DFT results

Formula  Space group  Case  Functional  Result  lab value
Mn2TeO6  No. 136  -  r2SCAN+rVV10  volume 10.7 A^3/atom  -
ZrTiC2  Fd-3m  -  DFT (r2SCAN)  formation energy from the elements -0.93 eV/atom  -
wurtzite SiGe  No. 186  -0.8% biaxial strain in the (0001) plane  GFN1-xTB (tight binding)  directionally averaged hole effective mass (harmonic mean) 0.273 m_0; strain-induced change in total energy 1.565 meV/atom; mean in-plane stress (negative in compression) -1.368 GPa  -
YbAuSb  No. 216  -  DFT (r2SCAN)  bulk modulus K 71 GPa  -
TiAu2  No. 139  (001) surface, 4.2 Å film  DFT-PBEsol  density of states within about 0.2 eV of the Fermi energy 1.258 states/eV per atom; spin polarisation near the Fermi level 32.56 %; max. atomic spin moment ms 0.669 μB  -
Li6SiSb  No. 123  -  linear response in PBEsol  electron-phonon mass enhancement parameter λ 0.32  -
RbRhP  No. 129  -  DFT (r2SCAN)  rms group velocity of electrons at the Fermi energy 4.42 10⁵ m/s; r2SCAN plasma frequency anisotropy ωp,max − ωp,min 2.75 eV  -
Cs2Ge2Se5  No. 15  -  r2SCAN+rVV10  magnetic moment per atom 0.00 μ_B/atom  -
B2AlN3  No. 44  -  DFT (LDA)  calculated band-gap energy 2.96 eV  -
L21 Ru2VGa  -  -  DFT (r2SCAN)  phonon-limited resistivity at 300 K along the most conductive direction (r2SCAN) 24.29 μΩ·cm; resistivity anisotropy ρ_max/ρ_min (r2SCAN) 1; phonon-limited resistivity at 77 K from the Ziman formula (r2SCAN) 2.84 μΩ·cm; r2SCAN relative temperature coefficient of the electron-phonon resistivity, d(ln ρ)/dT, at 300 K 0.38 % per K; Drude relaxation time at 300 K (r2SCAN) 44.2 fs; unscreened plasma frequency ωp from the r²SCAN functional 2.13 eV  -
hexagonal tripotassium antimonide  -  -  BLYP+D3(BJ)  volume 39.5 A^3/atom  volume 42.02 Å³/atom (diffraction)
CuAsF6 (copper(I) hexafluoroarsenate)  No. 166  -  DFT (r2SCAN)  volume 12.9 A^3/atom  -
HfMo2  No. 227  -  DFT-PBE  volume 18.1 A^3/atom  volume 17.90 Å³/atom (diffraction)
TlAu2I3  No. 113  -  r2SCAN+rVV10  formation energy from the elements -0.21 eV/atom  -
Te11Cl2  No. 5  -  r2SCAN+D4  volume 34.3 A^3/atom  -
K2PdPt3O6  No. 166  -  r2SCAN+rVV10  D_calc 7.15 g/cm³; cohesive energy of the solid 4.34 eV/atom  -